In the lab, GeTe (Fm-3m) shows a volume of 27.16 Å³/atom (diffraction). Calculations on α-GeTe in #160 with r2SCAN+rVV10 yield a V/N of 27.2 Å³ per atom.
Calculations on LaNiTeO6 in C2 with r2SCAN+U shifted to the HSE06 gap yield a calculated onset energy in excess of the band gap E$_{g}$ of 0.15 eV, a photon energy hν at the 10 per micron onset of direct absorption of 2.75 eV, an α at 589 nm (direct transitions only) of 0.00 per μm and an ideal solar cell efficiency for a 0.5 μm thick absorber with direct absorption only of 8.4 %.
Calculations on Cs2CeAu2Se4 in C2/m with r2SCAN+rVV10 yield an average Bader charge of Cs of 0.77 e, an average Bader charge of Ce of 1.83 e, an average Bader charge of Au of -0.10 e and an average Bader charge of Se of -0.79 e.
Calculations on MgCdSi$_{2}$As$_{4}$ in #82 with r2SCAN yield a calculated energy gap of 1.61 eV.
With r2SCAN+rVV10 with HSE06 band edges, we obtain for In incorporated on the Sn sublattice in Zr$_{3}$Sn$_{2}$Se$_{8}$ in #12 (growth conditions most conducive to defect formation) (remark: further charges may be stable) an energy of formation for net charge +3 with the electron chemical potential at the VBM of 0.68 eV, an energy of formation for net charge +2 with the electron chemical potential at the VBM of 0.36 eV, an energy of formation for net charge +1 with the electron chemical potential at the VBM of 0.00 eV, an energy of formation for net charge 0 with the electron chemical potential at the VBM of 0.46 eV and an energy of formation for net charge -1 with the electron chemical potential at the VBM of 0.85 eV.
With r2SCAN, we obtain for Cr$_{2}$NiPt$_{9}$ in #123 a slope of ln(magnetic moment) vs. ln(volume) of 0.85 and a bulk modulus of 238 GPa.
With r2SCAN+rVV10, against HSE06's band edges, we obtain for Sn incorporated on the Bi sublattice in Ba$_{3}$ScBi$_{3}$ in #64 an acceptor level above the VBM of 0.34 eV and a depth of the defect's deepest level from the nearer band edge of 0.34 eV.
Calculations on Sc$_{8}$CoZn$_{2}$ in #12 with r2SCAN yield a V$_{zz}$ at the Co nucleus of -2.73 ×10²¹ V/m², a cobalt electric field gradient (EFG) asymmetry parameter of 0.27, a magnitude of the Co quadrupole coupling constant of 27.7 MHz, a Co NQR frequency ν$_{NQR}$ (highest line) of 5.89 MHz, a V$_{zz}$ at the Zn nucleus of -4.29 ×10²¹ V/m² and a zinc electric field gradient (EFG) asymmetry parameter of 0.45.
With r2SCAN, we obtain for Sc$_{3}$Mg$_{4}$Au$_{4}$ in #71 a real dielectric function ε$_{1}$(633 nm) of -9.4 and an Im(ε) at 633 nm of 15.
With r2SCAN, we obtain for the (10$\bar{1}$0) surface of MgZrSb$_{2}$ in #164 (3.5 Å thick layer) an electronic DOS in a window of about ±0.2 eV centered on the Fermi energy of 0.447 states/eV per atom.
Calculations on Cd$_{2}$HgZnS$_{4}$ in #156 with PBEsol yield a bulk elastic modulus of 64 GPa.
Calculations on the O vacancy in scheelite-type SrCrO$_{4}$ with r2SCAN with HSE06 band edges (remark: further charges may be stable) yield a transition level ε(1+/2+) measured from the VBM of 2.21 eV and a transition level ε(1+/2+) measured down from the CBM of 1.64 eV.